Within r2SCAN+U+rVV10, Br8 Ca2 Mn1 Na1 (P2/m, no. 10) is found to have an electron density-of-states effective mass of 13 m₀, an effective density of states in the conduction band at 300 K of 1.1e+21 per cm³, a ΔE to next CB (same spin) of 2.84 eV, a hole mass of 2.7 m₀, a hole density-of-states effective mass of 3.3 m₀ and an effective density of states in the valence band at 300 K of 1.5e+20 per cm³. Al1 Mn3 Y2 (R-3m, no. 166) was studied in DFT (r2SCAN), where its EFG V_zz (Al) equals 0.29 ×10²¹ V/m², its (V_xx − V_yy)/V_zz at the Al site equals 0.67, its unsigned quadrupole coupling constant (QCC) of Al equals 1.01 MHz and its position of the highest-frequency peak in the aluminum NQR spectrum equals 0.283 MHz. Within DFT (r2SCAN), Ir1 Mg6 Zn1 (I4/mmm, no. 139) is found to have a resistivity–mean free path product along the worst axis of 23.9 ×10⁻¹⁶ Ω m². Hf4 Pd3 Pt1 (Pm, no. 6) was studied in DFT (r2SCAN), where its Hf 5d PDOS per atom integrated over occupied states equals 2.9, its occupied Hf 5d band center relative to the Fermi level equals -2.67 eV, its Pd 4d PDOS per atom integrated over occupied states equals 9.1, its occupied Pd 4d band center relative to the Fermi level equals -4.14 eV, its Pt 5d PDOS per atom integrated over occupied states equals 8.8 and its occupied Pt 5d band center relative to the Fermi level equals -4.41 eV. Within hybrid DFT (HSE06), Cs3 Pa1 Se8 (I-42m, no. 121) is found to have a calculated bandgap energy of 2.31 eV. Within DFT (r2SCAN), Ga1 Mn1 S7 Sm3 (P6₃, no. 173) (remark: 4f levels left out) is found to have a calculated direct band gap of 1.95 eV. Within r2SCAN+U, ZnMo2O4 (Fd-3m) (at 300 K) is found to have a cubic force at classical thermal amplitudes (% of harmonic) of 17, a percentage share of four-phonon interactions in the scattering of heat-conducting phonons of 13 and a coherence contribution to lattice thermal conductivity in percent of 1. Within LDA+SOC, Au5 Ni1 (Cmmm, no. 65) is found to have a DOS near E_F (about ±0.2 eV) of 0.465 states/eV per atom. C₂H₂AgN₃ (P-1, no. 2) was studied in r2SCAN+rVV10, where its E above hull equals 272 meV/atom, its atomisation energy per atom equals 4.58 eV per atom and its volumetric mass density equals 3.18 g/cm³. Ba2 Mn1 Se6 Ti1 (P-3m1, no. 164) ((0001) in-plane biaxial strain of +2.25%) was studied in DFT-PBEsol (remark: not the ground state), where its minimum optical phonon frequency ω_min at the Γ point (imaginary modes negative) equals -39.61 cm⁻¹. Within mBEEF, barium stannate (BaSnO₃) (R-3, no. 148) (under 5 GPa pressure) is found to have an average volume per atom of 15.6 Å³ per atom. Experiment gives BaSnO3 (Pm-3m) at ambient pressure a volume of 13.87 Å³/atom (diffraction). Within DFT (r2SCAN), Fe2P-type Pt₂Ge (P-62m, no. 189) is found to have a Pt 5d PDOS per atom integrated over occupied states of 9.0, an occupied Pt 5d band center relative to the Fermi level of -3.49 eV, a Ge 4s PDOS per atom integrated over occupied states of 1.4, an occupied Ge 4s band center relative to the Fermi level of -9.98 eV, a Ge 4p PDOS per atom integrated over occupied states of 2.8 and an occupied Ge 4p band center relative to the Fermi level of -5.01 eV.